Calculated properties

## TlLaSe$_2$ [#166]
r²SCAN+rVV10 results
distance between the nearest lanthanum and selenium atoms: 3.01 angstrom
distance between the nearest thallium and selenium atoms: 3.33 angstrom

## Mg$_2$Pd$_8$Sb [#12]
DFT (r2SCAN) results
real part ε$_1$ of the complex permittivity for 633 nm light: -7.2
optical dielectric constant (imaginary part, 633 nm): 18

## Sn(100) on top of baddeleyite-structured HfO$_2$(111)
r²SCAN+rVV10 with HSE06 band edges results
electron barrier height: 1.63 eV

## Ba$_4$AsBiO [#107]
DFT (r2SCAN) results
remark: without LO-TO splitting
highest Γ-point phonon frequency: 270 cm-1

## P6$_3$/mmc Ti$_2$GaN(0001)/Pnma GdScO$_3$(100)
r²SCAN+rVV10 results
remark: this method failed a lab check: work of separation
work per unit area to separate the interface into two free surfaces: 2.36 J/m²

## CsAgHgSe$_2$ [#119]
DFT (PBEsol) results
ΔE$_f$: -0.53 eV atom⁻¹

## ZnV0.75Al1.25O4 [I41/amd], random alloy
r²SCAN+U results
average V–O nearest-neighbor distance: 2.02 angstrom
average Al–O nearest-neighbor distance: 1.92 angstrom

## mullite-type Bi$_2$Ga$_2$Al$_2$O$_9$
DFT (r2SCAN) results
hole mass along the a-axis: 2.0 m₀
m*$_h$,b: 3.6 m₀
m$_h$* along c: 10 m₀

## Al$_2$TiCl$_8$ [#15]
r²SCAN with spin–orbit coupling results
μ$_{orb}$ of Ti (spins ∥ b): -0.026 Bohr magnetons

## Ni8Ru [I4/mmm]
DFT (r2SCAN) results
average interband ε₂ between 800 and 2500 nm: 53

## Cs$_3$GeF$_7$ [#127], holes
r²SCAN with spin–orbit coupling results
S (900 K, doping 1e+18 cm⁻³): 856 μV K⁻¹
S (900 K, doping 1e+19 cm⁻³): 658 μV K⁻¹
S (900 K, doping 1e+20 cm⁻³): 459 μV K⁻¹
S (900 K, doping 1e+21 cm⁻³): 258 μV K⁻¹

## RuIr$_7$ [#225]
PBEsol+DMFT results
maximum long-time d-shell magnetic moment in the paramagnetic phase: 0.113 Bohr magnetons
maximum equal-time d-shell moment: 1.561 Bohr magnetons
quasi-particle mass in units of the bare band mass: 1.033

## Zn$_2$SeS [#115]
DFT (r2SCAN) results
bulk modulus B: 72 GPa

## rock-salt GaTe [Fm-3m], at 6 GPa
HISS results
calculated bandgap energy: 0.00 eV
observed: GaTe (monoclinic layered, C2/m) at ambient pressure: band gap = 1.66 eV (photoluminescence)

## Sr$_2$Au$_3$Sn$_4$Ge [#21], point defect Cu$_{\mathrm{Au}}$ (5-fold site), 1 in 9
hybrid DFT (HSE06) results
substitution energy E$_{sub}$: 0.52 eV

## NaScTe2 [R-3m]
hybrid DFT (HSE06) results
calculated minimum direct band gap: 2.15 eV